First-principles data

Compound  Symmetry  Case  Method  K_0 [GPa]  experimental value
MoPtSi  Pnma  -  PET-MAD-S 1.6 (machine-learned potential)  238  -
FePd₂Zr  I4/mmm  -  SevenNet-l3i5 (machine-learned potential)  177  -
RuVZr  Imma  -  DFT (r2SCAN)  196  -
Bi₃Ga₄Sb  P4̄3m  -  r2SCAN+rVV10  47  -
Bi₂La₆SeTe₃  C2/m  -  r2SCAN+rVV10  59  -
luzonite-type In₀.₂₅Ga₀.₇₅N  -  -  DFT (r2SCAN)  179  -
Ca₄PdZn₃  Pmm2  -  DFT (r2SCAN)  38  -
Ga₄Sr₅Zn  P4/mmm  -  DFT (r2SCAN)  32  -
C₅H₅Br₃GaN  P2₁/c  -  HSE06+D3(BJ)  9  -
Pt₃S₈Zr  P3̄m1  -  PET-OMat-S+D3(BJ) (machine-learned potential)  46  -
AlRhRuZr  F4̄3m  -  DFT (r2SCAN)  205  -
C₂Cr₄GeSi  P6̄m2  -  DFT (r2SCAN)  138  -
CoIn₂O₄  Fd3̄m  -  r2SCAN+U  157  -
Be₂HgSSe₂  Cmc2₁  -  DFT-PBEsol  73  -
Mg₁₆P₁₆RhSr₇  Cm  -  DFT-PBEsol  54  -
Cd₂CsPRbSb  P3̄m1  -  DFT-PBEsol  26  -
HfTeV  P4/nmm  -  DFT (r2SCAN)  44  -
Ni₈Si  I4/mmm  -  DFT-PBEsol  236  -
O₂Sc₂Te  I4/mmm  -  DFT (r2SCAN)  98  -
Sc₃Zn₁₁  Immm  -  DFT (r2SCAN)  92  -
AgIn₅S₈  R3̄m  -  r2SCAN+rVV10  78  -
IrSb  Fm3̄m  -  DFT-PBEsol  167  -
AsCl₂Pr₃S₅  Cc  -  DFT (r2SCAN)  57  -
BeCsF₅Mg  P1  -  DFT-PBEsol  13  -
Sm2MnScO6  P-1  -  r2SCAN+U  176  -
ordered BaTe₀.₈Se₀.₂  Immm  -  r2SCAN+rVV10  34  -
NZr  P6̄2m  lattice fixed to that of ZrO  DFT (r2SCAN)  231  unstrained NZr (Fm-3m): bulk modulus 216 GPa (single crystal, from measured single-crystal elastic constants)
Mg₂N₈NiTi₅  R3̄m  -  DFT (r2SCAN)  241  -
β-HO₂Sc  -  -  r2SCAN+rVV10  136  HO2Sc (Pnma): bulk modulus 101 GPa (powder, in situ X-ray diffraction to 4.12 GPa)
Cs₂P₂Sn  Ibam  -  DFT (r2SCAN)  19  -
K₃O₁₄V₅  P1̄  -  r2SCAN+rVV10  21  -
VRh3In2  P4/mmm  -  DFT (r2SCAN)  185  -